First-principles data

Calculations on D022 VPt3 (space group I4/mmm) with hybrid DFT (HSE06) yield a magnetization M of 0.3 Bohr magnetons per atom. As measured, VPt3 (I4/mmm) has a saturation moment per atom of 0.025 μB (4.2 K, high-field magnetization to 150 kOe).

Calculations on Cs2CuI2Cl4 (space group #139) with r2SCAN+rVV10 yield a nearest-neighbour bond length d(Cu–Cl) of 2.26 Å, an I–I nearest-neighbor distance of 2.73 Å and a nearest-neighbour bond length d(Cs–Cl) of 3.66 Å.

Calculations on perovskite gadolinium scandium oxide with hybrid DFT (HSE06) yield a calculated minimum direct band gap of 6.19 eV.

Calculations on ScAuAl2 (space group #63) with DFT (r2SCAN) yield a reflectivity for light of wavelength 450 nm of 52 %, a reflectivity for light of wavelength 550 nm of 57 %, a reflectivity for light of wavelength 633 nm of 56 % and a reflectivity for light of wavelength 650 nm of 56 %.

With r2SCAN+rVV10, we obtain for Ba4P3 (space group #55) a formation energy from the elements of -1.3 eV/atom.

Calculations on YIr2Si2 (space group P4/nmm) with DFT (r2SCAN) yield a plasma frequency of 4.03 eV, a Fermi-surface rms average of vF of 4.91 ×10⁵ m/s, a ρλ of 15.9 ×10⁻¹⁶ Ω m², a min. plasma freq. of 2.19 eV, a largest principal value of ωp of 4.69 eV and a ρ0λ along the best axis of 12.1 ×10⁻¹⁶ Ω m².

With DFT (r2SCAN), we obtain for BaCaRu2Si2 (space group #99) an Im ε_inter at ħω = 3 eV of 7.7 and an Im ε_inter at ħω = 5 eV of 6.3.

Calculations on Sr7Ag2Au2 (space group #44) with DFT (r2SCAN) yield a C44 of 7.9 GPa, a C55 of 15.3 GPa and a C66 of 14.6 GPa.

Calculations on BaCdOPo (space group #186) with r2SCAN+D3(BJ)-ATM (remark: doubtful) yield an average electronic part of the relative permittivity of 6.439 and a long-wavelength refractive index n∞ averaged over polarisation directions of 2.538.

With hybrid DFT (HSE06), we obtain for FrMgAlF6 (space group Imma) a calculated minimum direct band gap of 9.12 eV, a calculated band gap in the presence of spin-orbit coupling of 8.81 eV and a calculated minimum vertical band gap in the presence of SOC of 8.81 eV.

Calculations on SrNbAsO6 (space group #149) with DFT (r2SCAN) (remark: signs depend on the cell's orientation) yield an electro-optic tensor element r22 of -4.96 pm/V and an electro-optic tensor element r41 of -0.48 pm/V.

Calculations on CsNaZnS2 (space group I-4m2) with PBEsol0 yield a V/N of 25 Å3/atom.